We ran r²SCAN on HfMnZn2 (P21/m) and found that its formation energy is -0.20 eV per atom.
When Al3Sn (Pm-3m) is calculated with RPA@r2SCAN, the formation energy is 0.15 eV per atom.
When TbCo4B4 (P42/nmc) is calculated with r²SCAN, the formation energy is -0.43 eV per atom.
We ran LDA on Zr3Sn2S3Se7 (P3m1) (remark: doubtful: it includes the strain energy of another functional's geometry) and found that its formation energy is -1.09 eV per atom.
When LiMnBr4 (P2/m) is calculated with r2SCAN+U+rVV10, the formation energy is -1.16 eV per atom.
We ran GGA-PBEsol on InAl4AsSb4 (R3m) and found that its formation energy is -0.15 eV per atom.
We ran r²SCAN on Ca3Cu4Sn7 (C2/m) and found that its formation energy is -0.30 eV per atom.
When Y2Co3Si5 (Ibam) is calculated with r²SCAN, the formation energy is -0.71 eV per atom.
We ran r²SCAN on Sr(SCN)2 (C2/c) and found that its formation energy is -0.56 eV per atom.
When BaHg2ZnF8 (P2/m) is calculated with r²SCAN, the formation energy is -2.43 eV per atom.
We ran r2SCAN+rVV10 on C16H14Cl2N2O2 (P21/c) and found that its formation energy is -0.18 eV per atom.
We ran r²SCAN on ordered Sc1.5Al0.5N (P63/mmc) and found that its formation energy is -1.57 eV per atom.
When KRbRuO2Cl4 (I-4m2) is calculated with vdW-DF-cx, the formation energy is -1.38 eV per atom.
We ran LDA on GaN (P42/mnm) and found that its formation energy is -0.65 eV per atom. Measurements on GaN (P63mc) find a formation enthalpy of -130 kJ/mol (a quantity whose measured values have been debated).
We ran HSE on Ba2AgPd3Al4 (P-4m2) (remark: doubtful: it includes the strain energy of another functional's geometry) and found that its formation energy is -0.62 eV per atom.
When Y5Ru2Bi (I4/mcm) is calculated with r²SCAN, the formation energy is -0.51 eV per atom.
When TiRh3In2 (P4/mmm) is calculated with r²SCAN, the formation energy is -0.67 eV per atom.
We ran r2SCAN+rVV10 on C8H20AlNO (P-1) and found that its formation energy is -0.23 eV per atom.
We ran LDA on Mo3Rh2Pt (P-6m2) and found that its formation energy is -0.15 eV per atom.
We ran OFR2 on Ta2Mo2CN3 (Pmm2) (remark: doubtful: it includes the strain energy of another functional's geometry) and found that its formation energy is -0.76 eV per atom.
When ScFeC (C2/m) is calculated with r²SCAN, the formation energy is -0.20 eV per atom.
We ran r²SCAN on Ti7Nb2N9 (R-3m) and found that its formation energy is -1.80 eV per atom.
We ran r²SCAN on CaMgLi (I4mm) and found that its formation energy is -0.04 eV per atom.
We ran r²SCAN on Li2Ba6Pb3(P4O13)2(P2O7)2 (P-1) and found that its formation energy is -2.66 eV per atom.